According to SCAN+rVV10, LiNbF6 in Fm-3m has an atomic volume of 14.4 Å³/atom.
According to PBEsol, ZnAg2F5 in No. 63 has an atomic volume of 15.4 Å³/atom.
According to vdW-DF3-opt1, Hf2BiNaO6 in No. 44 has an atomic volume of 13.1 Å³/atom.
According to PET-MAD-S 1.6 (machine-learned potential), GaAlSc2N4 in No. 6 has an atomic volume of 12.5 Å³/atom.
At the PBEsol level, Y2Cl3I3 in No. 174 shows an atomic volume of 29.7 Å³/atom.
According to PBEsol, AlGaN2 in No. 115 (at p = 5 GPa) has an atomic volume of 10.7 Å³/atom.
According to SevenNet-l3i5 (machine-learned potential), Sc3S2 in No. 166 has an atomic volume of 19.4 Å³/atom.
According to r2SCAN, Zr5CSb3 in No. 193 has an atomic volume of 20.0 Å³/atom.
At the r2SCAN+U+rVV10 level, VPbCa2Cl8 in No. 10 shows an atomic volume of 26.6 Å³/atom.
At the r2SCAN+rVV10 level, ZrGa2Br6 in No. 14 shows an atomic volume of 30.2 Å³/atom.
At the SOGGA level, CaVO2H in P4/mmm (remark: not the ground state; doubtful) shows an atomic volume of 10.0 Å³/atom.
At the r2SCAN level, KSr3C4O12 in No. 155 shows an atomic volume of 15.4 Å³/atom.
According to r2SCAN, CaAg2O4 in I41/a has an atomic volume of 12.7 Å³/atom.
At the r2SCAN level, Sc2FeSnC in P4/mmm shows an atomic volume of 16.5 Å³/atom.
At the PET-OMat-S (machine-learned potential) level, RuNiSrGe2 in No. 119 shows an atomic volume of 18.8 Å³/atom.
According to PBEsol, CdZnSnSe4 in I-4 has an atomic volume of 26.4 Å³/atom.
According to r2SCAN, NbRuGe in Ima2 has an atomic volume of 15.3 Å³/atom.
According to HSEsol, HgIn3Ge3TaO14 in No. 166 has an atomic volume of 10.8 Å³/atom.
According to r2SCAN+U, CoCu3Cs2F10 in No. 2 has an atomic volume of 15.5 Å³/atom.
According to r2SCAN, HfSrSiO5 in No. 15 has an atomic volume of 13.4 Å³/atom.
At the r2SCAN+rVV10 level, Sn3In3Ni2Sr2 in No. 5 shows an atomic volume of 24.0 Å³/atom.
According to PBEsol, CaGe2Zn2 in No. 139 has an atomic volume of 18.9 Å³/atom. In the lab, it shows a volume of 19.23 Å³/atom (diffraction).
According to r2SCAN+rVV10, Er(OH)Se in Pnnm has an atomic volume of 15.6 Å³/atom.
According to r2SCAN+rVV10, LaSnSb2 in P4/nmm has an atomic volume of 29.4 Å³/atom.